Simulation summary

* L12 Fe3Ge, +1.6% biaxial strain in (001), no Poisson relaxation: r2SCAN meta-GGA N(E) within ~0.2 eV of EF 0.393 states/eV per atom, average Fermi velocity 5.415 10⁵ m/s, spin polarization around the Fermi energy 3.26 %, largest on-site spin moment 2.787 Bohr magnetons, elastic strain energy 6.671 meV atom⁻¹, average in-plane stress (tensile positive) 5.422 GPa; vs observed: unstrained Fe3Ge (Pm-3m): ordered moment 2.2 μB (for Fe, by magnetisation measurements)